Calculated properties

formula & symmetry & experimental value & theory & remark & ΔE_f [eV atom⁻¹] \\
\hline
TiNbSe & P4/nmm & - & SOGGA & doubtful: it includes the strain energy of another functional's geometry & -0.8 \\
N2O7W & No. 4 & - & r2SCAN+rVV10 & - & -1.1 \\
C2InSnTi4 & No. 187 & - & RPA@r2SCAN & - & -0.7 \\
Cd2Cl7Cs2Rb & No. 139 & - & r2SCAN+rVV10 & - & -1.9 \\
GeMoP & No. 129 & - & N12 & - & -0.3 \\
C2InSc4Si & No. 187 & - & SevenNet-l3i5 (machine-learned potential) & - & -0.6 \\
LaNi4Zn2 & No. 139 & - & MACE-MPA-0 (machine-learned potential) & - & -0.3 \\
Ni7Pt5 & No. 3 & - & r²SCAN & - & -0.1 \\
AlGa2Sc5 & No. 140 & - & r²SCAN & - & -0.5 \\
Cd4S3Se & P3m1 & - & r²SCAN & doubtful: it includes the strain energy of another functional's geometry & -0.8 \\
Cu2Te4ThTl2 & No. 12 & - & r2SCAN+rVV10 & - & -0.6 \\
Ba2Cl3KNi & No. 123 & - & r2SCAN+rVV10 & - & -1.6 \\
Al2As4Ba2Sr & No. 12 & - & GGA-PBEsol & - & -1.0 \\
Rh2SrTh & No. 59 & - & r²SCAN & - & -0.7 \\
AgS16TlZn14 & No. 8 & - & r2SCANh & - & -0.9 \\
vanadium monoxide & No. 12 & VO (face-centred cubic, Fm-3m): formation enthalpy = -431.8 kJ/mol (298 K) & r2SCAN+U & - & -2.1 \\
Y6Al4Zr6N9 & P-3m1 & - & r²SCAN & - & -1.5 \\
Cu2ZnSiTe4 & I-4 & - & r2SCAN+rVV10 & - & -0.2 \\
Au6Ba2SnZn & No. 12 & - & r²SCAN & - & -0.5 \\
C14 HfMn2 & P63/mmc & formation enthalpy = -61 kJ/mol (by direct synthesis calorimetry) & vdW-DF3-opt2 & - & -0.3 \\
O5Pu2Se2Ti2 & No. 139 & - & r²SCAN & - & -3.0 \\
Ho2CoIn8 & P4/mmm & - & r²SCAN & - & -0.4 \\
O2PdTi & No. 25 & - & r2SCAN+U & - & -2.3 \\
MoNi3O10Te2 & No. 19 & - & r2SCAN+U & - & -1.4 \\
TiWCu2Ge4 & P4mm & - & TPSS & doubtful: it includes the strain energy of another functional's geometry & -0.1 \\
K2LaNaO10Tc2 & No. 115 & - & r2SCANh & - & -2.0 \\
CoMn2Ru & No. 44 & - & r²SCAN & - & -0.1 \\
Sn2H2Cl4 & P21/c & - & DFT-LDA & doubtful: it includes the strain energy of another functional's geometry & -0.6 \\
iron(II) dihydrogen diphosphate & No. 15 & - & r2SCAN+U & - & -2.0 \\
lithium nickel oxide & No. 14 & LiNiO2 (R-3m): formation enthalpy = -593.2 kJ/mol (powder, 298 K, high-temperature oxide melt drop solution calorimetry) & BEEF-vdW & - & -1.3 \\
SbPS4 & P-1 & - & r2SCAN+rVV10 & - & -0.3 \\
Ba3Pd6Sb2As & P-3m1 & - & r2SCAN+rVV10 & - & -0.8 \\